When Cs2SrMnBr6 (Fm-3m) is calculated with r²SCAN, the orientationally averaged effective hole mass (harmonic average) is 0.991 m_e and the largest single-site spin moment (m_max) is 4.610 μ_B. We ran r2SCAN+rVV10 on SrPd₂ (100) with a V₃Sb (100) overlayer and found that its separation work is 2.78 J/m², its shortest interatomic distance across the interface is 2.32 Å and its ΔΦ (V₃Sb relative to SrPd₂) is -0.31 eV. When Ti₇TaN₈ (Fm3̄m, no. 225) (T = 600 K) is calculated with r²SCAN, the median phonon mean free path for heat conduction is 23 nm, the median vg of heat-carrying phonons is 4.0 km/s and the median phonon lifetime (heat-carrying modes) is 6.2 ps. When Pt₃Sn (111) deposited on MgO (001) (rock salt structure) is calculated with r2SCAN+rVV10 with HSE06 band edges, the φBn is 3.98 eV. When Sb₂S₃ (100)/Sr₂B₂O₅ (001) is calculated with r2SCAN+rVV10 with HSE06 band edges, the Ev(Sb₂S₃) - Ev(Sr₂B₂O₅) is 1.43 eV and the Ec(Sb₂S₃) - Ec(Sr₂B₂O₅) is -2.95 eV. When a sheet of Y2CI2 (R-3m) (1 layer) is calculated with vdW-DF2, the calculated minimum direct band gap is 0.945 eV. When Pt3Cu2In (Cmmm) is calculated with r²SCAN, the electric field gradient Vzz at In is -7.32 ×10²¹ V/m², the asymmetry parameter of the electric field gradient at In is 0.50, the size of the In NMR quadrupolar coupling CQ is 137 MHz and the frequency of the uppermost In NQR line is 22.3 MHz. When SnGe₄SiN₈ (R3m, no. 160) is calculated with r²SCAN, the lowest ω_opt(Γ) (< 0 if imaginary) is 123.8 cm-1, the direction-averaged lattice contribution to the thermal conductivity at 300 K is 27.03 W m⁻¹ K⁻¹, the κL (⊥ c, 300 K) is 26.61 W m⁻¹ K⁻¹, the lattice thermal conductivity κL along c at 300 K is 27.87 W m⁻¹ K⁻¹ and the isotopically pure lattice thermal conductivity κ_pure at 300 K, averaged over x, y and z is 28.19 W m⁻¹ K⁻¹. When Mg₁₄NiCoO₁₆ (P4/mmm, no. 123) is calculated with r2SCAN+U, the magnetization M is 0.00 μ_B/atom. We ran PBEsol+DMFT at 600 K, paramagnetic on ScTi₃N₄ (Cmmm, no. 65) and found that its DMFT quasiparticle mass enhancement m*/mb is 1.18, its linear specific-heat coefficient γ (DMFT, per f.u.) is 8.7 mJ/(mol K²), its instantaneous local moment (DFT+DMFT) is 1.421 μ_B, its long-time μ_loc (DMFT) is 0.10 μ_B and its paramagnetic DMFT band gap is 0.0 eV. We ran r2SCAN+U on NiMoO(PO₄)₂ (Pnma, no. 62) and found that its electric field gradient Vzz at Ni is 10.3 ×10²¹ V/m², its asymmetry parameter of the electric field gradient at Ni is 0.79, its size of the Ni NMR quadrupolar coupling CQ is 40.5 MHz, its frequency of the uppermost Ni NQR line is 22.3 MHz, its electric field gradient Vzz at Mo is -14.3 ×10²¹ V/m² and its asymmetry parameter of the electric field gradient at Mo is 0.26. We ran GGA-PBEsol on LaNiO3 (C2/c) (remark: doubtful) and found that its magnetization M is 0.00 μ_B/atom. We ran r2SCAN+rVV10 on FrCuPuS₃ (Cmcm, no. 63) and found that its electron density-of-states effective mass is 6.3 m_e, its effective density of states for electrons at T = 300 K is 3.9e+20 cm⁻³, its E(next same-spin CB) − E(lowest CB) is 0.00 eV, its energy offset to the CBM of the other spin channel is 1.32 eV, its effective mass of a hole (m*h) is 2.4 m_e and its mdh* is 2.5 m_e. We ran HSE on Ag(BF₄)F (P4/n, no. 85) and found that its calculated smallest direct band-gap energy Eg,dir is 2.90 eV. We ran r²SCAN on Sr₃CaIr₂O₉ (P2₁/c, no. 14) and found that its Sr 4d PDOS at EF (states/eV/Sr atom) is 0.026, its Ca 3d PDOS at EF (states/eV/Ca atom) is 0.018, its Ir 5d PDOS at EF (states/eV/Ir atom) is 0.72 and its O 2p PDOS at EF (states/eV/O atom) is 0.13. When Sr3Ag2In7 (R-3m) is calculated with r²SCAN, the interband contribution to ε2 at 3 eV is 9.5 and the interband contribution to ε2 at 5 eV is 3.6. We ran r²SCAN on wurtzite AlN (P63mc) and found that its hole polaron binding energy (Fröhlich model) is 172 meV and its Fröhlich polaron binding energy Ep (electron) is 80 meV. When C₂₀H₂₀Cl₂N₂O₄ (P1̄, no. 2) is calculated with r2SCAN+rVV10, the energy above the hull (EAH) is 246 meV atom⁻¹, the cohesive energy of the solid is 4.90 eV/atom and the D_calc is 1.53 g/cm^3. When Au₂Zn₃ (P3̄m1, no. 164) is calculated with HSE, the DOS near EF (about ±0.2 eV) is 0.274 states/eV per atom. When TlSbO₃ (R3̄, no. 148) (temperature: 300, carriers: holes, doping: 19) is calculated with phonons at Γ and the response to a field (r2SCAN+rVV10), the static dielectric constant εs (AMSET input) is 10.6 and the effective energy of the polar optical phonons is 33 meV. We ran r2SCAN+rVV10 with HSE06 band edges on Bi₂In₄S₉ (101)/Ta₃N₅ (001) and found that its Ev(Bi₂In₄S₉) - Ev(Ta₃N₅) is -0.51 eV. When C₆H₅F₃N₂OS (Pnma, no. 62) is calculated with r2SCAN+rVV10, the energy above the hull (EAH) is 234 meV atom⁻¹, the cohesive energy of the solid is 4.78 eV/atom and the D_calc is 1.84 g/cm^3. We ran r²SCAN on Sc₅In₄Ge (P4/mmm, no. 123) ((110) plane strained biaxially by +3%) and found that its out-of-plane strain normal to (110) is -2.540 %. When Ti₆Zn₂Al₃In (I4mm, no. 107) is calculated with r2SCAN+SOC (remark: doubtful: it includes the strain energy of another functional's geometry), the heat of formation is -0.34 eV/atom. We ran r2SCAN+rVV10 with HSE06 band edges on N vacancy in C16H8F4N2S2 (P21/c) and found that its number of unpaired spins in charge state +1 is 0.00, its number of unpaired spins in charge state 0 is 1 and its number of unpaired spins in charge state -1 is 0.00. When a N interstitial (Nᵢ) in In₂(CN₂)₃ (R3̄c, no. 167) (in equilibrium with the host's decomposition products) is calculated with r2SCAN with HSE06 band edges (remark: further charges may be stable), the formation energy in the +3 charge state with the Fermi level at the valence band maximum is 1.47 eV, the formation energy in the +2 charge state with the Fermi level at the valence band maximum is 1.83 eV, the formation energy in the +1 charge state with the Fermi level at the valence band maximum is 2.67 eV, the formation energy in the 0 charge state with the Fermi level at the valence band maximum is 3.59 eV, the formation energy in the -1 charge state with the Fermi level at the valence band maximum is 5.70 eV and the formation energy in the -3 charge state with the Fermi level at the valence band maximum is 11.94 eV. We ran MACE-MPA-0 (machine-learned potential) on Hf₃InO (Cmcm, no. 63) ((001) plane strained biaxially by +3%) and found that its mean atomic volume is 18.2 Å3/atom. When NpPN (Cmcm) is calculated with r²SCAN, the Bader partial charge averaged over Np sites is 2.04 e, the Bader partial charge averaged over P sites is -0.62 e and the Bader partial charge averaged over N sites is -1.42 e. We ran r2SCAN+D3(BJ)-ATM on a sheet of LiInI4O12 (P-1) (1 layer) and found that its surface electron affinity χ is 3.48 eV. In experiments on Nb3In (Pm-3n) at ambient pressure, the volume is 18.64 Å³/atom (diffraction). When A15 Nb₃In (under an applied pressure of 3 GPa) is calculated with HSE, the mean atomic volume is 18.2 Å3/atom. When the (110) surface plane of WO(SO₄)₂ (P2₁/c, no. 14) (terminated by 2 O (out of 3 O), with O, O (out of 3 O) and OS beneath, from the bulk band edges) is calculated with HSE, the surface ionization potential is 10.26 eV. We ran r2SCAN + spin-orbit coupling on Zr₂Pd₂AlBi (I4̄2d, no. 122) and found that its SOC-corrected r2SCAN band gap is 0.58 eV.